Simulation summary

formula	space group	observed	method	dν/dP of the highest-wavenumber mode [cm-1/GPa]	γi of the highest-frequency mode	min. Grüneisen γ (modes ≥ 50 cm-1)	B [GPa]
DyMnO3 (dysprosium manganite)	Pnma, No. 62	bulk modulus = 170 GPa (orthorhombic perovskite, 300 K, synchrotron powder XRD in diamond anvil cell)	r2SCAN+U	4.3	1.21	0.45	175
Ba3Bi2O9Te	P-3c1, No. 165	-	DFT (r2SCAN)	6.4	0.99	0.31	103
BaMo3Te3	P6_3/m, No. 176	-	r2SCAN+rVV10	1.5	0.29	0.29	52
TiAuAl	P63/mmc	-	DFT (r2SCAN)	3.9	1.53	1.29	134